Experimental results

When CrBO3 (R-3c, hexagonal axes, 30 atoms per cell, diffraction) is measured, the cell volume is 257.7 Å³, or 8.59 Å³ per atom.

When ErVB4 (Pbam, Z = 4, 293 K, diffraction) is measured, the cell volume is 237.6 Å³, or 9.90 Å³ per atom.

When NdFeSi2 (Cmcm, Z = 4, diffraction) is measured, the cell volume is 277.5 Å³, or 17.35 Å³ per atom.

Researchers measured C8H10BrN3O2 (Cc, Z = 4, 100 K, diffraction) and found that its cell volume is 947 Å³, or 9.86 Å³ per atom.

Researchers measured NiH12C4S2N6 (P21/c, 50 atoms per cell, 150 K, diffraction) and found that its cell volume is 470.8 Å³, or 9.42 Å³ per atom.

When NaAg2 (Fd-3m, Z = 8, powder X-ray diffraction) is measured, the cell volume is 501.1 Å³, or 20.88 Å³ per atom.

Researchers measured Ba3BP3O12 (Ibca, 152 atoms per cell, diffraction) and found that its cell volume is 2255 Å³, or 14.84 Å³ per atom.

Researchers measured CdPo (F-43m, 8 atoms per cell, diffraction) and found that its cell volume is 296.1 Å³, or 37.01 Å³ per atom.

Researchers measured CeV2IO9 (Pbcm, 52 atoms per cell, 100 K, diffraction) and found that its cell volume is 742.4 Å³, or 14.28 Å³ per atom.

When Cs2SiF6 (Fm-3m, Z = 4, 298 K, powder X-ray diffractometer) is measured, the cell volume is 709.5 Å³, or 19.71 Å³ per atom.

When U2Ti (P6/mmm, 3 atoms per cell, 298 K) is measured, the cell volume is 57.47 Å³, or 19.16 Å³ per atom.

Researchers measured CuBr (F-43m, Z = 4, diffraction) and found that its cell volume is 197.1 Å³, or 24.64 Å³ per atom.